First-principles data

rock-salt CaO (Fm-3m)
functional: PET-OMAD-S (machine-learned potential)
isotropically averaged linear thermal expansion coefficient (TEC) at 300 K: 12.08 ppm/°C
average Grüneisen parameter at 300 K: 1.533
isobaric heat capacity Cp at T = 300 K: 43.12 J/(mol K)
entropy at 298.15 K: 41.36 J/(mol K)
lab value: linear thermal expansion coefficient = 13 10⁻⁶/K (mean value up to 1200 C), Grüneisen parameter = 1.27, heat capacity = 42.05 J/(mol K) (lime, 298 K), standard entropy = 38.1 J/(mol K) (298.15 K)

LaAl2Si2 (P-3m1)
functional: PBEsol, quasi-harmonic to first order, at constant pressure
Cp at 300 K (PBEsol): 114.0 J/(mol K)

inverse perovskite Sc3InN, element: Sc
functional: PBEsol, harmonic
edge ratio ν_high/ν_low of the lowest-frequency vibrational band gap calculated with PBEsol (1 if no gap opens): 1.26
ZPE (PBEsol): 46.4 meV per atom
vibrational entropy at 298 K (PBEsol): 126.5 J/(mol K)
PBEsol scandium phonon band center: 225 cm^-1
Sc-sublattice mean force constant with the PBEsol functional: 147 N/m
PBEsol rms displacement of Sc along one axis at 0 K: 0.0431 Å

purple plague (AuAl2) (Fm-3m)
functional: PET-OMAD-S (machine-learned potential)
isotropically averaged linear thermal expansion coefficient (TEC) at 300 K: 11.57 ppm/°C
average Grüneisen parameter at 300 K: 1.677
isobaric heat capacity Cp at T = 300 K: 69.75 J/(mol K)
entropy at 298.15 K: 90.66 J/(mol K)

MgBe2N2 (P-3m1)
functional: r2SCAN, harmonic, at constant volume
harmonic phonon specific heat Cph at 298 K using the r2SCAN functional: 71.0 J/(mol K)

Lu (P63/mmc), under 0.5 GPa
functional: PET-OMAD-S (machine-learned potential)
entropy at 298.15 K: 49.02 J/(mol K)
lab value: Lu (P63/mmc) at ambient pressure: standard entropy = 51 J/(mol K) (298.15 K, evaluated compilation)

Li4Mg3ZnAs4 (P-43m)
functional: GGA-PBEsol
isotropically averaged linear thermal expansion coefficient (TEC) at 300 K: 15.76 ppm/°C
average Grüneisen parameter at 300 K: 1.229
isobaric heat capacity Cp at T = 300 K: 273.5 J/(mol K)
entropy at 298.15 K: 329.4 J/(mol K)
Δn (ne − no): 0.000

NdAsO4 (I41/amd)
functional: PET-OMat, quasi-harmonic to first order, at constant pressure (on a structure that the potential relaxed and DFT didn't)
molar heat capacity Cp at 300 K using a machine-learning force field: 114.6 J/(mol K)